Simulation summary

Formula	Space group	Case	Functional	Remark	Result	observed
TaSe₅	Cmcm, no. 63	-	r2SCAN+rVV10	-	states at the Fermi level per eV per atom of its element (Ta 5d) 0.34; states at the Fermi level per eV per atom of its element (Se 4p) 0.20	-
BaVO3	P1	-	HSE06	-	calculated least direct gap 1.76 eV	-
Pm-3m LuMg(111) on R3m ZrCl2(0001)	-	-	r2SCAN+rVV10 with HSE06 band edges	this method failed a lab check: a barrier's change between two metals on one substrate	electron barrier 0.44 eV; hole barrier 0.93 eV	-
RhPt₆Ag	P4/mmm, no. 123	-	r2SCAN	-	field gradient Vzz (Rh) -1.57 ×10²¹ V/m²; field gradient's asymmetry (Rh) 0.00; field gradient Vzz (Ag) 1.63 ×10²¹ V/m²; field gradient's asymmetry (Ag) 0.00	-
YPtAu₄	F4̄3m, no. 216	-	r2SCAN	-	formation energy -0.5 eV per atom	-
Cu₂ZnI₄	Fmm2, no. 42	-	r2SCAN	-	hole mass (harmonic mean over directions) 0.693 m_e	-
ZrAu₂Zn₃	P6/mmm, no. 191	-	r2SCAN	-	states at Fermi level with spin-orbit coupling 0.33 per eV per atom	-
Ca₃C₃Se	P3m1, no. 156	-	r2SCAN	-	energy above hull 133 meV/atom; cohesive energy 5.25 eV/atom; density 2.69 g/cm³	-
Ti₂InGa	P4/mmm, no. 123	-	RPA@r2SCAN	-	formation energy -0.4 eV per atom	-
CoV₃S₈	P6₃mc, no. 186	-	r2SCAN	-	plasma frequency 0.95 eV; rms Fermi velocity 1.20 ×10⁵ m/s; resistivity times mean free path 71.6 ×10⁻¹⁶ Ω m²; lowest plasma frequency 0.74 eV; highest plasma frequency 1.28 eV; resistivity times mean free path along best axis 43.0 ×10⁻¹⁶ Ω m²	-
BaAg₂SbAs	P4/nmm, no. 129	-	r2SCAN+rVV10	-	bulk modulus 64 GPa	-
zinc-blende BePo	F-43m	at 600 K	r2SCAN	-	median free path (heat carriers) 61 nm; median speed (heat carriers) 1.8 km/s; median lifetime (heat carriers) 35 ps	-
KTlS₃	Cmc2₁, no. 36	-	LDA	doubtful: it includes the strain energy of another functional's geometry	formation energy -0.6 eV per atom	-
calcium zinc oxysulfide (CaZnOS)	P6₃mc, no. 186	-1.5% [112̄0] uniaxial strain	r2SCAN	-	lowest optical phonon at the zone centre (negative if imaginary) 69.66 cm⁻¹; mean electronic relative permittivity 4.438; long-wavelength refractive index (mean over directions) 2.107	-
RhPt₆Au	P4/mmm, no. 123	-	r2SCAN	-	resistivity times mean free path along worst axis 8.87 ×10⁻¹⁶ Ω m²; spin polarisation of current 21 %	-
CoNi3Si2	Ibam	-	r2SCAN	-	nearest neighbours (Ni–Si) 2.22 Å; nearest neighbours (Co–Si) 2.23 Å	-
(101̄1) AlRhO₃ surface	P6₃/mmc, no. 194	terminated by a half layer of Rh over 2 O, from the bulk band edges	r2SCAN	-	surface ionization energy 5.6 eV	-
(100) Y₃Pd₂ surface	P4/mbm, no. 127	3.8 Å thick film	r2SCAN	-	density of states within about 0.2 eV of the Fermi level 1.063 states/eV per atom	-
Sr₅Al₂Sb₆	Pnma, no. 62	V_Sr defect, 8d site (0.17, 0.02, 0.46), growth conditions most favorable to the defect	r2SCAN+rVV10 with HSE06 band edges	further charges may be stable	formation energy with Fermi level at valence band top (charge -2) 2.12 eV	-
Y₄Sc₃S₈	C2/m, no. 12	-	r2SCAN	-	daylight through a 10 nm film 88 %; width of hyperbolic range 0.00 eV; mean interband ε2 from 800 to 2500 nm 5.1	-
Si₂Se	Cmcm, no. 63	free holes	HSE06 + spin-orbit coupling	-	Seebeck coefficient at 600 K (doping 1e+18 per cm³) 396 μV/K; Seebeck coefficient at 600 K (doping 1e+19 per cm³) 301 μV/K; Seebeck coefficient at 600 K (doping 1e+20 per cm³) 128 μV/K	-
Ba2NpNbO6	C2/m	-	r2SCAN	-	volume 16 Å³ per atom	-
6H-zinc sulfide	-	-	r2SCAN	-	band gap's slope at 300 K -0.50 meV/K; band gap's zero point shift -131 meV; band gap's shift at 300 K -227 meV; band gap's change from 0 to 300 K -96 meV; mean electronic permittivity 5.40	ZnS (sphalerite, F-43m): electronic permittivity 5.2
RbLi₂Bi	Fm3̄m, no. 225	-	HSE06	-	calculated smallest direct gap 1.079 eV	-
Ba₃Fe₂IrO₉	P6₃mc, no. 186	-	r2SCAN	-	Curie temperature 421 K; mean field temperature 906 K; Curie Weiss temperature -965 K; magnon bandwidth 127 meV	-
Sc₄AsP₂Se	P2/m, no. 10	-	r2SCAN	-	plasma frequency 3.88 eV; rms Fermi velocity 6.91 ×10⁵ m/s; resistivity times mean free path 22.7 ×10⁻¹⁶ Ω m²; lowest plasma frequency 3.76 eV; highest plasma frequency 3.98 eV; resistivity times mean free path along best axis 21.8 ×10⁻¹⁶ Ω m²	-
Ca₂LaCu₂GaO₇	P1, no. 1	-	r2SCAN	-	effective density of valence states at 300 K 3.8e+19 per cm³; distance to the next valence band of its spin 0.35 eV; distance to the valence top of the other spin 0.00 eV	-
PdP₂O₆	C2/c, no. 15	negative charge carriers (e⁻)	HSE06 + spin-orbit coupling	-	Seebeck coefficient at 600 K (doping 1e+18 per cm³) -766 μV/K; Seebeck coefficient at 600 K (doping 1e+19 per cm³) -568 μV/K; Seebeck coefficient at 600 K (doping 1e+20 per cm³) -370 μV/K; Seebeck coefficient at 600 K (doping 1e+21 per cm³) -176 μV/K	-
CuScS₂	I4̄2d, no. 122	+3.38% shear deformation between [001] and [110]	r2SCAN	-	lowest optical phonon at the zone centre (negative if imaginary) 65.74 cm⁻¹; mean electronic relative permittivity 7.568; long-wavelength refractive index (mean over directions) 2.751	-
ScTi₂Co₂	I4/mmm, no. 139	-	r2SCAN	metallic, and in good metals electrons carry most of the heat	bulk over shear modulus 3.48; longitudinal sound speed 5.94 km/s; transverse sound speed 2.71 km/s; mean sound speed 3.05 km/s; Debye temperature 362 K; minimum lattice thermal conductivity 1.0 W/(m K)	-
barium metaniobate (BaNb₂O₆)	C222₁, no. 20	-	GW (G0W0 from r2SCAN)	-	calculated least direct gap 4.76 eV; quasiparticle weight at valence top 0.74; quasiparticle weight at conduction bottom 0.79; calculated band gap with spin-orbit coupling 4.75 eV; calculated least direct gap with spin-orbit coupling 4.76 eV	band gap 3.84 eV (powder, diffuse reflectance), band gap 3.77 eV (powder, diffuse reflectance)
HgCd₃Se₄	Pmn2₁, no. 31	Se_Cd defect, 2a site at x = 0, y = 0.83, z = 0.5, growth conditions giving the lowest defect formation energy	r2SCAN+rVV10 with HSE06 band edges	-	formation energy with Fermi level in mid gap 1.34 eV	-